Calculated properties

Compound  Case  Method  Result  measured
CrB-type niobium monoboride  -  PBEsol  calculated density 7.674 g/cm^3; mean nearest-neighbour (NN) spacing 2.136 Å; unit-cell edge length a 3.278 Å; lattice parameter b 8.688 Å; unit-cell parameter c 3.152 Å; mean distance d_avg of the 7 nearest atoms from the Nb site 2.426 Å  density = 7.5 g/cm³ (theoretical (X-ray) density), a = 3.298, b = 8.724, c = 3.166 Å (diffraction, on the paper's own axes)
hexagonal close-packed silver  +3% uniaxial strain along [1-100]  SCC-DFTB (tight binding)  lowest zone-center optical phonon frequency (negative if imaginary) 38.03 cm^-1  -